compound & symmetry & system & measured & method & remark & result \\
\hline
Ta2Si & No. 140 & at a pressure of 4 GPa & - & r²SCAN & - & density of states within about 0.2 eV of the Fermi level 0.497 states/eV per atom; Drude plasma energy (mean over directions) 3.571 eV; Drude plasma energy (in the basal plane) 3.262 eV; Drude plasma energy (along c) 4.120 eV; resistivity times mean free path, ρλ (mean over directions) 17.68 10⁻¹⁶ Ω m²; resistivity times mean free path, ρλ (in the basal plane) 19.17 10⁻¹⁶ Ω m² \\
RhCuAl2 & P4/mmm & - & - & GGA-PBEsol & - & density of states within about 0.2 eV of the Fermi level 0.295 states/eV per atom; mean Fermi velocity 7.133 10⁵ m/s; shear modulus (Hill average) 72.79 GPa; Young's modulus (Hill average) 190.7 GPa; elastic constant C11 228.9 GPa; elastic constant C12 132.7 GPa \\
alpha-ZrSi & - & - & - & GGA-PBEsol & - & density of states within about 0.2 eV of the Fermi level 0.269 states/eV per atom \\
W3Ag & No. 221 & - & - & GGA-PBEsol & - & density of states within about 0.2 eV of the Fermi level 0.553 states/eV per atom; mean Fermi velocity 6.330 10⁵ m/s \\
AuCu3-type YIn3 & - & ε_biax = -0.5% in the (001) plane & - & PBE+SOC & - & density of states within about 0.2 eV of the Fermi level 0.450 states/eV per atom; mean Fermi velocity 6.938 10⁵ m/s \\
cubic NbC & - & +1.5% strain along the [001] axis, no transverse cell relaxation & - & PW91 & - & density of states within about 0.2 eV of the Fermi level 0.370 states/eV per atom; mean Fermi velocity 8.016 10⁵ m/s \\
Mo2AsP & No. 187 & - & - & PBEsol+SOC & - & density of states within about 0.2 eV of the Fermi level 0.431 states/eV per atom; mean Fermi velocity 5.666 10⁵ m/s \\
HfB & No. 225 & in the HfC lattice & - & GGA-PBEsol & - & density of states within about 0.2 eV of the Fermi level 0.479 states/eV per atom; mean Fermi velocity 7.394 10⁵ m/s \\
Zr2AlN MAX phase & - & - & - & GGA-PBE & - & density of states within about 0.2 eV of the Fermi level 0.374 states/eV per atom \\
IrRhCu6 & No. 187 & - & - & PW91 & - & density of states within about 0.2 eV of the Fermi level 0.891 states/eV per atom \\
NbSiC2 & No. 156 & - & - & GGA-PBE & doubtful: the average over energy may be far from the value at the Fermi level itself, and can even change the other way & density of states within about 0.2 eV of the Fermi level 0.383 states/eV per atom \\
LaAl2 & No. 227 & in the CaAl2 lattice & - & LAK & - & density of states within about 0.2 eV of the Fermi level 0.531 states/eV per atom \\
Hf2Li & No. 139 & - & - & RPBE & - & density of states within about 0.2 eV of the Fermi level 0.573 states/eV per atom; mean Fermi velocity 3.847 10⁵ m/s \\
Au2Na & Fd-3m & - & - & GGA-PBE & - & density of states within about 0.2 eV of the Fermi level 0.245 states/eV per atom \\
VWSi & No. 216 & - & - & GGA-PBE & - & density of states within about 0.2 eV of the Fermi level 0.738 states/eV per atom; mean Fermi velocity 3.416 10⁵ m/s; spin polarisation near the Fermi level -13.12 %; largest spin moment on one atom 1.373 μB \\
RuAgCu2 & No. 156 & - & - & revPBE & - & density of states within about 0.2 eV of the Fermi level 0.810 states/eV per atom; mean Fermi velocity 4.231 10⁵ m/s \\
NiCuSn2 & No. 164 & - & - & LDA (VWN) & - & density of states within about 0.2 eV of the Fermi level 0.384 states/eV per atom; mean Fermi velocity 8.686 10⁵ m/s \\
GaAlSb2 & No. 166 & - & - & GGA-PBEsol & - & density of states within about 0.2 eV of the Fermi level 0.531 states/eV per atom; mean Fermi velocity 8.958 10⁵ m/s; shear modulus (Hill average) 17.96 GPa; Young's modulus (Hill average) 49.31 GPa; elastic constant C11 90.39 GPa; elastic constant C12 41.03 GPa \\
cubic Laves phase SrAl2 & - & - & - & r²SCAN & - & density of states within about 0.2 eV of the Fermi level 0.471 states/eV per atom; Drude plasma energy (mean over directions) 5.346 eV; resistivity times mean free path, ρλ (mean over directions) 13.35 10⁻¹⁶ Ω m² \\
CuInTe2 & No. 160 & ε_biax = +1.6% in the (0001) plane & - & MS2 & - & density of states within about 0.2 eV of the Fermi level 0.095 states/eV per atom \\
NbRuPtTi & P4mm & - & - & DFT-LDA & doubtful & density of states within about 0.2 eV of the Fermi level 0.468 states/eV per atom \\
Ta2RuCu & No. 139 & - & - & GGA-PBEsol & - & density of states within about 0.2 eV of the Fermi level 0.711 states/eV per atom; mean Fermi velocity 4.728 10⁵ m/s; shear modulus (Hill average) 59.88 GPa; Young's modulus (Hill average) 165.5 GPa; elastic constant C11 259.9 GPa; elastic constant C12 237.6 GPa \\
ZrIrSi3 & No. 107 & in the LaIrSi3 lattice & - & r2SCAN+rVV10 & - & density of states within about 0.2 eV of the Fermi level 0.404 states/eV per atom \\
TiGa2 & No. 191 & - & - & GGA-PBE & - & density of states within about 0.2 eV of the Fermi level 0.880 states/eV per atom; mean Fermi velocity 2.697 10⁵ m/s; spin polarisation near the Fermi level 28.42 %; largest spin moment on one atom 0.229 μB \\
Cu2MoRu & P4/mmm & on the lattice of Ti2MoRu & - & GGA-PBE & - & density of states within about 0.2 eV of the Fermi level 1.083 states/eV per atom; mean Fermi velocity 3.283 10⁵ m/s \\
TaMo & No. 65 & in the WMo lattice & - & GGA-PBE & - & density of states within about 0.2 eV of the Fermi level 0.635 states/eV per atom; mean Fermi velocity 7.160 10⁵ m/s \\
β1-Cu3Al & - & at a pressure of 5 GPa & - & GGA-PBE & - & density of states within about 0.2 eV of the Fermi level 0.270 states/eV per atom; mean Fermi velocity 11.73 10⁵ m/s \\
fluorite-type PtGa2 & - & ε_biax = -2% in the (110) plane & - & DFT-LDA & - & density of states within about 0.2 eV of the Fermi level 0.370 states/eV per atom; mean Fermi velocity 10.62 10⁵ m/s; mean in-plane stress, positive in tension -3.159 GPa \\
BaPd2P2 & P4/mmm & on the lattice of BaPd2As2 & - & r²SCAN & - & density of states within about 0.2 eV of the Fermi level 0.204 states/eV per atom \\
K & Im-3m & at 2 GPa & K (bcc, Im-3m) at ambient pressure: shear modulus 1.3 GPa, Young's modulus 3.6 GPa, C11 3.7 GPa (single crystal, 298 K); K (cubic, Im-3m) at ambient pressure: C12 3.14 GPa (single crystal, 295 K) & GGA-PBEsol & - & density of states within about 0.2 eV of the Fermi level 0.676 states/eV per atom; mean Fermi velocity 8.192 10⁵ m/s; shear modulus (Hill average) 2.35 GPa; Young's modulus (Hill average) 6.54 GPa; elastic constant C11 11.35 GPa; elastic constant C12 9.78 GPa \\
Cr2TiS4 & No. 12 & (001) face, 10.6 Å slab & - & r2SCAN+rVV10 & - & density of states within about 0.2 eV of the Fermi level 0.612 states/eV per atom; spin polarisation near the Fermi level 69.94 %; largest spin moment on one atom 2.572 μB \\
body-centered cubic Na & - & applied [110]–[001] shear of +4.5% & unstrained Na (Im-3m): plasma energy 5.7 eV (by fitting optical data) & RPBE & - & density of states within about 0.2 eV of the Fermi level 0.448 states/eV per atom; mean Fermi velocity 11.20 10⁵ m/s; Drude plasma energy (mean over directions) 6.052 eV; resistivity times mean free path, ρλ (mean over directions) 14.46 10⁻¹⁶ Ω m²; energy relative to the unstrained cell 1.389 meV/atom; shear stress 0.253 GPa \\